Compound & Space group & System & Theory & Remark & Result & experiment \\
\hline
Mg2PdAg & Fm-3m & - & r2SCAN & - & G 33.3 GPa; modulus of elasticity in tension 88.5 GPa; lateral contraction ratio ν 0.33; mass density 6.50 g/cm3; bulk modulus −V(∂P/∂V) 86.7 GPa; universal elastic anisotropy index 2.2 & - \\
Ba2PdPt3 & R-3m & - & r2SCAN & - & G 38.1 GPa; modulus of elasticity in tension 102 GPa; lateral contraction ratio ν 0.34; mass density 12.6 g/cm3; bulk modulus −V(∂P/∂V) 106 GPa; universal elastic anisotropy index 0.22 & - \\
Cs3Li2Br3Cl2 & I4/mmm & - & r2SCAN+rVV10 & - & in-plane (ab) hole effective mass 1.4 m_0 & - \\
CaAu5 & F-43m & - & PBEsol with spin–orbit coupling & - & energy below which phonons contribute half of the electrical resistivity at 77 K 4.3 meV & - \\
Gd3GaO6 & Cmc21 & - & r2SCAN shifted to the HSE06 gap & - & static refractive index n(0) 1.96; ion-clamped dielectric constant 3.83; optical constant n at 589 nm 1.99; double refraction at long wavelengths 0.027; Δn at 589 nm 0.029; constringence 44 & - \\
FeRh3Zn2 & P4/mmm & - & r2SCAN & - & small-sphere absorption in water over the 400–700 nm range 13 μm²/μm³; small-sphere absorption in water over the 700–1350 nm range 5.3 μm²/μm³ & - \\
AgBiP2Se6 & R-3 & structure relaxed with r2SCAN+rVV10 & B3LYP & it relaxed far from the starting structure & computed band gap 2.39 eV & band gap = 1.44 eV (single crystal, optical transmission) \\
monoclinic MoO2(100)/orthorhombic TaVO5(100) interface, coincidence cell 2 & - & - & r2SCAN+rVV10 & - & shortest distance across the interface 2.05 Å; potential step due to the interface dipole -1.49 eV & - \\
K2CuP & Cmcm & - & r2SCAN+rVV10 & - & magnitude of e²qQ/h at the Cu site 53.9 MHz; highest zero-field quadrupole resonance frequency of the Cu nuclei 27.0 MHz; main component Vzz of the EFG tensor at P -0.166 ×10²¹ V/m²; quadrupole asymmetry parameter for phosphorus 0.97 & - \\
NaPaBr4 & C2/m & - & r2SCAN+rVV10 & - & magnetic moment at the Pa site 1.47 μ_B & - \\
Sr2YCoO6 & I4/mmm & - & r2SCAN+U shifted to the HSE06 gap & - & computed onset energy in excess of the band gap Eg 0.21 eV; photon energy hν at the 10 per micron onset of direct absorption 2.43 eV; direct contribution to the absorption coefficient at 589 nm 2.4 per μm; ideal solar cell efficiency for a 0.5 μm thick absorber with direct absorption only 19.5 % & - \\
Ti0.233Zr0.767S3 & P21/m & random alloy & r2SCAN+rVV10 & - & mean Ti–S NN distance 2.54 Å; mean Zr–S NN distance 2.64 Å & - \\
Rb3PaSe4 & Cmmm & - & r2SCAN+rVV10 & - & energy above hull (E_hull) 41 meV atom⁻¹; E_coh 4.07 eV/atom; mass density 4.80 g/cm3; formation energy per atom including spin-orbit coupling -1.556 eV/atom & - \\
Al8SbAs7 & F-43m & Cr on Al's site, site 16e at 0.13 0.13 0.13 & r2SCAN with HSE06 band edges & - & number of unpaired spins in charge state +1 2; number of unpaired spins in charge state 0 3; number of unpaired spins in charge state -1 4 & - \\
Al2CrS4 & I-4 & at T = 600 K & r2SCAN & - & Λ_median of heat-carrying phonons 27 nm; median group velocity of heat-carrying phonons 2.8 km/s; median heat-carrier lifetime 8.7 ps & - \\
BeTiN2 & Pna21 & - & r2SCAN+rVV10 & - & computed band gap 2.65 eV & - \\